Simulation summary

Formula	Space group	Case	Method	Result	measured
CGT (CrGeTe$_3$)	-	freestanding sheet, in-plane ε$_{xx}$ = ε$_{yy}$ = +2.4%	r²SCAN	E$_{vac}$ − E$_{VBM}$ 5.4 eV	-
rock-salt SrO	Fm-3m	-	PBE0@PBE	computed E$_{gap}$ 5.8 eV	band gap 5.8 eV
wolfram (W)	-	-	DFT-LDA	atomic volume 16 Å³ per atom	volume 15.85 Å³/atom (298 K, diffraction)
In$_4$Sr	I4/mmm	wavelength: 633, thickness: 10	GGA-PBEsol	smallest eigenvalue of the plasma frequency tensor 2.74 eV; reflectance (633 nm) 62 %; plasmonic quality factor −ε$_1$/ε$_2$ at 633 nm 0.07; CIELAB lightness 85; CIELAB red–green component -2; b* component in CIE L*a*b* color space -4	-
barium monosilicide (BaSi)	Cmcm	-	PET-OMAD-S (machine-learned potential)	minimum optical phonon frequency ω$_{min}$ at the Γ point (imaginary modes negative) 62.71 cm⁻¹	-
WCo3	Pm-3m	-	DFT-LDA	magnetization M 0.0 Bohr magnetons per atom	-
hexagonal hafnium diboride	-	-	GGA-PBEsol	density of states N(E) averaged over approximately E$_F$ ± 0.4 eV 0.088 states/eV per atom; arithmetic mean of the Voigt and Reuss shear moduli 253.5 GPa; VRH-averaged elastic modulus E 577.1 GPa; c$_{11}$ 622.7 GPa; c$_{12}$ 69.38 GPa; c$_{13}$ 136.2 GPa	shear modulus 223 GPa (ceramic), Young's modulus 500 GPa (polycrystal)
La$_2$CBr$_2$	P$\bar{3}$m1	-	r2SCAN+rVV10	computed direct gap E$_g$^dir 0.58 eV	-
KAg2SbS4	I-42m	-	r2SCAN+rVV10	conduction-band effective mass 0.28 m_0	-
terbium orthoniobate (TbNbO$_4$)	P2/c	-	r²SCAN	heat of formation -3.4 eV/atom	-
Zr11Ga5	Amm2	-	r²SCAN	charge-current spin polarization P$_j$ (majority spin positive) 3 %; lowest Drude plasma frequency in any crystal direction 1.16 eV; ω$_p$ (maximum over directions) 2.12 eV; resistivity scaling figure of merit ρ$_0$ × λ 27.3 10⁻¹⁶ Ω m²; minimum ρλ over the transport axes 20.8 10⁻¹⁶ Ω m²; ρ × λ (worst-case axis) 57.4 10⁻¹⁶ Ω m²	-
Co$_4$GdB$_4$	P4$_2$/nmc	-	a learned potential, quasi-harmonic to first order, on a structure that the potential relaxed and DFT didn't	mean linear thermal expansivity at 300 K calculated with a machine-learned force field (MLFF) 6.9 ×10⁻⁶ K⁻¹; mean α$_L$ (ML potential, 300–1000 K) 8.3 ×10⁻⁶ K⁻¹; thermodynamic Grüneisen parameter at 300 K computed with a machine-learned interatomic potential 1.36; thermal pressure coefficient αK_T at 300 K (MLIP) 4.53 MPa/K; linear thermal expansion coefficient along the a axis at 300 K from a machine-learning potential 7.1 ×10⁻⁶ K⁻¹; b-axis CTE at 300 K (ML potential) 7.1 ×10⁻⁶ K⁻¹	-
GaTaF6	Fm-3m	-	r2SCAN0	magnetization M 0.0 Bohr magnetons per atom	-
MgPbTeO$_6$	P312	-	r²SCAN	atomic volume 12 Å³ per atom	-
Be$_5$Li$_3$K$_3$F$_{16}$	P$\bar{1}$	-	r2SCAN+rVV10	atomic volume 14 Å³ per atom	-
CuKTe	P6$_3$/mmc	gap: HSE06, wavelength: 589, thickness: 500	r2SCAN with spin-orbit coupling, by independent particles and with the shift to HSE06's gap, where absorption reaches 1 per μm	photon energy at α = 1 × 10⁴ cm⁻¹ including spin-orbit coupling (SOC) 1.66 eV	-
LiNbO3-type magnesium metatitanate	R3c	temperature: 300	r²SCAN	lattice thermal conductivity along the most conductive direction at 300 K (BTE, r2SCAN) 12.68 W m-1 K-1; κ$_{lat}$ along the lowest-conductivity axis (T = 300 K, BTE, r²SCAN) 12.29 W m-1 K-1; κ$_L$ anisotropy (max/min) at 300 K from the r²SCAN phonon BTE 1.03; mean κ$_{lat}$ at 300 K with no phonon–isotope scattering (r2SCAN phonon BTE) 12.71 W m-1 K-1; average phonon linewidth-to-frequency ratio at 300 K from the Boltzmann transport equation with r2SCAN 1.3 %; off-diagonal share of the lattice thermal conductivity at 300 K from r2SCAN Boltzmann transport 4 %	-
CSi$_5$	I$\bar{4}$m2	-	PET-OMAD-S (machine-learned potential)	bulk modulus B 113 GPa	-
ErLiS$_2$	R$\bar{3}$m	-	r²SCAN	elongation of the equilibrium crystal habit 1; equilibrium crystal shape (ECS) flatness 1.65; fractional area of the dominant set of symmetry-equivalent faces on the Wulff polyhedron 62 %; surface energy weighted by Wulff facet area fractions 0.51 J m-2; nanoparticle formation energy (size 5 nm) -2.043 eV/atom; sphericity (Wulff construction) 0.83	-
RbLiCd3S4	P3m1	-	r²SCAN	calculated density 4.13 g/cm^3; cohesive energy per atom 2.95 eV/atom	-
trilithium arsenide (Li$_3$As)	P6$_3$/mmc	-	GGA-PBEsol	atomic volume 16 Å³ per atom	volume 16.27 Å³/atom (diffraction)
B1 rubidium chloride	-	-	GGA-PBE	computed E$_{gap}$ 4.8 eV	band gap 8.3 eV
Zn$_2$SeO	P$\bar{4}$m2	-	PET-OMAD-S (machine-learned potential)	θ$_D$ from elastic constants 298.0 K	-
InCa$_2$F$_7$	Aem2	-	r²SCAN	atomic volume 12 Å³ per atom	-